Calculated properties

Rb4BaS3 [Imm2] | r²SCAN+rVV10 | net magnetic moment μ 0.0 μB per atom
ScPt2In [Fm-3m] | r²SCAN | density 13.01 g/cc | E_coh per atom 5.46 eV atom⁻¹ | N(E_F) 0.43 per eV per atom
lanthanum orthovanadate (LaVO4) [I41/a] | PBE | net magnetic moment μ 0.0 μB per atom
Fe2P-type Mn2P [P-62m] | r²SCAN | mean atomic volume 12 Å^3/atom; vs experiment: volume = 12.26 Å³/atom (diffraction)
ZrSiC2 [R3m] | HSE06@PBE | calculated bandgap 1.8 eV
LuMgV2O6 [P1] | r²SCAN+U | energy of the lowest non-ferromagnetic order relative to the ferromagnetic state 5 meV per magnetic atom
In5Cr3O12 [I213] | HSE06 | net magnetic moment μ 0.5 μB per atom
Ag3CuF6 [P21/c] | r²SCAN+rVV10 | largest atomic magnetic moment 1.06 Bohr magnetons | magnetization 0.00 T | energy of the lowest non-ferromagnetic order relative to the ferromagnetic state -10 meV per magnetic atom
Sn3Ge2Br8 [R-3m] | HSE06 | calculated bandgap 0.4 eV
ScC2 [P6/mmm] | PBEsol | ab-plane ρ × λ 8.025 10⁻¹⁶ Ω m² | product of resistivity and electron mean free path along the c direction 5.556 10⁻¹⁶ Ω m²
K2PbSnO3 [R3m] | r²SCAN with spin-orbit coupling | r2SCAN spin splitting at the valence band maximum 28 meV | Rashba spin-orbit coupling strength at the top of the valence band in r2SCAN 0.66 eV Å | proportion of spin along one axis at the top of the valence band (r2SCAN meta-GGA) 50 % | CB-edge spin splitting Δ_c from r2SCAN 17 meV | α_R (CBM, r2SCAN) 0.52 eV Å
GaAl2As3 [I-4m2] | PBEsol | electron effective mass m* 0.09 m₀
Ca3RhO6 [P21/c] | r²SCAN | largest atomic magnetic moment 1.27 Bohr magnetons | magnetization 0.00 T | energy of the lowest non-ferromagnetic order relative to the ferromagnetic state -20 meV per magnetic atom
MgNiB [Pnma] | PBEsol | ΔH_f -0.2 eV atom⁻¹
antiperovskite Gd3AlC | r²SCAN | net magnetic moment μ 0.0 μB per atom
CaFeN2 [I-42d] | r²SCAN | mean atomic volume 12 Å^3/atom
SrBi2Sb2O9 [I4/mmm] | HSE06 | calculated minimum direct band gap 3.05 eV
ordered MnAs0.25P0.75 [Pm] | r²SCAN (remark: the magnetic order is undecided) | net magnetic moment μ 0.0 μB per atom
caesium auride (CsAu) [Pm-3m], uniaxial strain ε = -2.4% along [001] | PBE+D3(BJ) | m_h* (harmonic average over directions) 0.165 m₀ | energy difference ΔE with respect to the unstrained lattice 1.085 meV/atom | σ_uniaxial (tensile > 0) -0.364 GPa
Mg2PdSi [F-43m] | r²SCAN | flat-surface absorptance averaged over the solar spectrum 47 % | plasmonic figure of merit −ε′/ε″ at 633 nm 0.00 | reflectance at 633 nm 52 % | visible light transmittance of a film 10 nm thick 17 % | reflectance contrast between polarisations at 633 nm 0 points | mean imaginary relative permittivity ε″ due to interband transitions in the 800–2500 nm range 21.8
ScHfSb [P4/nmm] | r²SCAN | mean atomic volume 23 Å^3/atom
Pb2O(SeO4) [C2/m] | HSE06 | calculated minimum direct band gap 4.10 eV | calculated band gap with SOC 3.78 eV | density 6.97 g/cc | decomposition energy (negative if stable) -16 meV/atom
potassium digermanate (K2Ge2O5) [P-43m] | r²SCAN | density 2.95 g/cc | decomposition energy (negative if stable) 101 meV/atom | E_coh per atom 4.46 eV atom⁻¹
orthorhombic indium orthovanadate | HSE06 | calculated minimum direct band gap 4.70 eV
GeF2 [P21/c] | r²SCAN+rVV10 | calculated bandgap 3.5 eV
fcc platinum, +4.5% [110] uniaxial strain, lateral dimensions fixed | PBEsol | EPC constant λ 0.659 | electronic MFP λ_e (T = 300 K) 4.899 nm; vs experiment: unstrained Pt (Fm-3m): electron–phonon coupling constant = 0.6 (empirical, from tunnelling, Tc and specific heat)
lanthanum lutetium oxide (LaLuO3) [P3m1], (11-20) surface plane, 3.8 Å thick | MACE-MPA-0 (machine-learned potential) | surface energy γ 1.0 J/m2
lithium metaborate (LiBO2) [Cmc21] | r²SCAN | calculated minimum direct band gap 5.82 eV; vs experiment: LiBO2 (P21/c): optical gap = 7.56 eV (vacuum-UV transmission cutoff)
trilithium hexafluoroferrate (Li3FeF6) [P-31m], neutral lithium vacancy (site 1 of 2), 30-atom simulation cell | vdW-DF-C09 | total magnetic moment per cell 14 Bohr magnetons | maximum site-projected spin moment 3.868 Bohr magnetons
Li2BiInTe4 [I-42m] | r²SCAN, of the electrons alone, at long wavelengths | birefringence 0.720 | refractive index (RI) 3.316
GaAlSb2 [P-4m2], at 4 GPa | PBEsol (remark: without LO-TO splitting) | highest-frequency Γ mode without LO–TO splitting 349 cm^-1
tetraphosphorus nonaoxide (P4O9) [Pm], gap: own, wavelength: 589, thickness: 500 | r²SCAN | calculated offset of the absorption edge above E_g 0.40 eV | calculated Kane energy at the minimum direct band gap 1.75 eV | real refractive index (589 nm) 1.76 | birefringence (λ = 589 nm) 0.164